Formula  Symmetry  System  Theory  Remark  Result  measured
α-ZrNCl  -  -  HSE06+D3  -  magnetic moment per atom 0.0 μB/atom  -
monoclinic BeGa2I4  No. 4  -  r2SCAN+rVV10  -  cell volume per atom 34 A^3/atom  -
RbYS2  R-3m  +1.6% biaxial strain in the (0001) plane  HSE06@PBE  -  calculated direct gap Eg,dir 4.045 eV  -
tetragonal PaAuSi  No. 109  -  r²SCAN  -  cell volume per atom 21 A^3/atom  -
tetragonal La2TcFeSi2  No. 115  -  r2SCAN+rVV10  -  ρ 6.46 g/cm³; energy relative to competing phases 46 meV per atom; cohesive energy Ec 5.49 eV atom⁻¹; DOS(EF) 0.49 per eV per atom  -
cubic RbTl3I4  No. 221  -  r2SCAN+rVV10  -  magnetic moment per atom 0.0 μB/atom  -
monoclinic Y2WO6  No. 13  -  a calculation of effective masses (r2SCAN on HSE06's structure, without spin-orbit coupling)  -  absolute VBM offset between spin channels 0.00 eV  -
trigonal EuZn2P2  No. 164  -  r²SCAN  the magnetic order is undecided  magnetic moment per atom 1.4 μB/atom  saturation moment per atom = 1.36 μB (trigonal CaAl2Si2-type, single crystal, 2 K, SQUID magnetisation isotherm)
triclinic Cs3NiO2(O2)2  No. 2  -  r2SCAN+U  -  ρ 4.08 g/cm³  -
PdF2-type MgF2  -  -  HSE  -  formation enthalpy -3.6 eV atom⁻¹  MgF2 (sellaite, P42/mnm): formation enthalpy = -1124.2 kJ/mol, or -3.8839 eV/atom (298.15 K)
GaAs-based alloy (AlAs fraction: 40%, dopant: Be, doping level: 10^19.9/cm³, growth temp.: 900 °C, anion share: 0.7)  -  -  VASP (PBEsol with hybrid band edges)  in holes, at the solubility limit  base-10 logarithm of the doping limit per cm³ 19.64  -
cubic Mg2CuGe  No. 216  -  GGA-PBE  -  average DOS within approximately ±0.2 eV of the Fermi level 0.438 states/eV per atom; average vF 9.135 10⁵ m/s  -
AlPS4  I-4  -  PET-OMat-S (machine-learned potential)  -  min. optical phonon freq. at Γ (imag. as negative) 90.95 cm^-1; orientation-averaged phonon thermal conductivity at 300 K 7.430 W m-1 K-1; in-plane (⊥ c) lattice thermal conductivity at 300 K 7.253 W m-1 K-1; c-axis component of the lattice thermal conductivity tensor at 300 K 7.782 W m-1 K-1; Tr(κL)/3 at 300 K with zero isotopic mass variance 7.487 W m-1 K-1  -
trigonal In2GaSe4  No. 156  atomically thin sheet, 1-layer slab  PBE+D3(BJ)  -  cleaving energy 0.3 J/m²  -
monoclinic AlGaCl6  No. 5  atomically thin sheet, 1-layer slab  PET-MAD-S 1.6+D3(BJ) (machine-learned potential)  -  cleaving energy 0.2 J/m²  -
321 MAX phase Nb3CAs2  -  wavelength: 633, thickness: 10  r2SCAN+rVV10, for the best-conducting or the mean polarisation  above a zero of ε1 at 0.54 eV that is too damped to count  ħω_p of the lowest plasmon (most conductive polarisation or polarisation average) 21.42 eV  -
triclinic LiCa3NbN4  No. 2  gap: HSE06, wavelength: 800, thickness: 500  r2SCAN with independent particles and HSE06's gap  -  variation of the optical absorption onset with polarisation 0.16 eV; absorption coefficient at 800 nm 0.00 per μm; maximum theoretical power conversion efficiency (PCE) of a solar absorber layer 500 nm thick 2.0 %; high-frequency dielectric constant ε∞ in the independent-particle approximation 5.32; Abbe's number 12.9  -
AlSb on Ga3InAs2Sb2 (ε = +0%) with cation-first stacking  -  -  VASP (LAK)  positive if it keeps its carrier in the second material  offset between the valence band maxima 0.114 eV; ΔEc 0.852 eV  -
tetragonal RbPtTl4Se2  No. 123  element: Rb  PET-MAD, harmonic (on a structure that the potential relaxed and DFT didn't)  -  MLIP-predicted lowest ω_opt(Γ) (< 0 if imaginary) 27 cm^-1; maximum phonon frequency at Γ from a machine-learned interatomic potential (no NAC) 147 cm^-1; minimum phonon frequency over cell-doubling q-points with a machine-learned interatomic potential (negative values denote imaginary frequencies) -7 cm^-1; frequency of the most unstable phonon mode with a machine-learned interatomic potential (negative, or 0 if all modes are stable) -12 cm^-1; highest phonon frequency from a machine-learned interatomic potential 147 cm^-1  -
bcc Li  -  -1.5% biaxial strain parallel to (111)  GGA-PBEsol  -  room-temperature resistivity 11 μΩ·cm  unstrained Li (Im-3m): resistivity = 8.47 μΩ cm (273 K)
hcp Y  P63/mmc  -  GGA-PBEsol  -  phonon-limited electrical resistivity ρc at 300 K 31.74 μΩ·cm; λ 0.659; mean free path le of conduction electrons at 300 K 2.222 nm  resistivity = 34.6 μΩ cm (hcp, along c, 300 K), electron–phonon coupling constant = 0.3 (α)
monoclinic NaAs  No. 14  -  HSEsol  -  magnetic moment per atom 0.0 μB/atom  -
scheelite-type CaSeO4  -  cadmium dopant on a calcium site (CdCa), substituted fraction x = 1/4  GGA-PBEsol  -  a-axis length 5.029 Å; cell length c 11.61 Å; average distance from the dopant site to its 8 nearest neighbors 2.438 Å; volumetric strain based on volume per atom -0.790 %  -
orthorhombic NH4CuCl3  No. 16  -  r2SCAN+rVV10  -  maximum on-site magnetic moment 0.37 μ_B; magnetisation μ0M 0.00 T; energy gain of the FM state over the most stable alternative spin configuration -43 meV per magnetic atom  -